Computed values

hexagonal Li3P (P63/mmc), biaxial ε∥ = +1%, (11-20) plane by r2SCAN → volume 15 Å³ per atom [expt.: unstrained Li3P (P63/mmc): volume 14.63 Å³/atom (167 K, diffraction)]
orthorhombic ZrSc2As2SeS (Pmmm), SL with (m, n) = (1, 1) by PBEsol → volume 21 Å³ per atom
trigonal AlSrGeH (P3m1), biaxial ε∥ = +2%, (0001) plane by SevenNet-0 (machine-learned potential) → volume 20 Å³ per atom
beta-AlLi, at a pressure of 15 GPa by PET-MAD-S 1.6 (machine-learned potential) → volume 13 Å³ per atom
hexagonal Ni3Fe2Gd (P6/mmm) by r2SCAN → volume 14 Å³ per atom
tetragonal BaCu2B2O6 (I4/mcm) by r2SCAN → volume 14 Å³ per atom
Ag3GaTe2I2 (P-4m2) by r2SCAN+rVV10 → volume 32 Å³ per atom
NbRu2IrO8 (Cmm2) by SevenNet-l3i5 (machine-learned potential) → volume 11 Å³ per atom
orthorhombic V12B16H (Cmm2) by r2SCAN → volume 8 Å³ per atom
triclinic VBO3 (P-1) by PBE → volume 8 Å³ per atom [expt.: VBO3 (R-3c): volume 8.64 Å³/atom (diffraction)]
tetragonal SrCs2Cl4 (I4/mmm) by r2SCAN+rVV10 → volume 31 Å³ per atom
tetragonal CsH (I41md) by r2SCAN → volume 31 Å³ per atom [expt.: CsH (Fm-3m): volume 32.40 Å³/atom (diffraction)]
Ca2P2S6 (P21/c) by r2SCAN → volume 22 Å³ per atom
cubic Sn2RbCsI6 (Fm-3m) by r2SCAN+rVV10 → volume 46 Å³ per atom
orthorhombic Sc2YSi2 (Pmc21) by r2SCAN → volume 21 Å³ per atom
tetragonal Sn2Ag2Sr (I4/mmm) by PBEsol → volume 25 Å³ per atom [expt.: volume 25.58 Å³/atom (diffraction)]
rhombohedral SnHfN2 (R3m) by PBE → volume 16 Å³ per atom
Bi-II by r2SCAN+rVV10 → volume 33 Å³ per atom [expt.: Bi (R-3m): volume 35.38 Å³/atom (diffraction)]
tetragonal Co2CaB2 (I4/mmm) by r2SCAN → volume 12 Å³ per atom
rhombohedral Cd2SSe (R-3m) by PBE → volume 22 Å³ per atom
monoclinic V2Ag2K2O7 (C2/m) by r2SCAN+U → volume 16 Å³ per atom
trigonal BiTeI (P3m1) by r2SCAN+rVV10 → volume 38 Å³ per atom
ThRh2 (P63/mmc) by PBE → volume 19 Å³ per atom [expt.: volume 18.09 Å³/atom (diffraction)]
tetragonal Au4K (I4/mmm) by r2SCAN → volume 22 Å³ per atom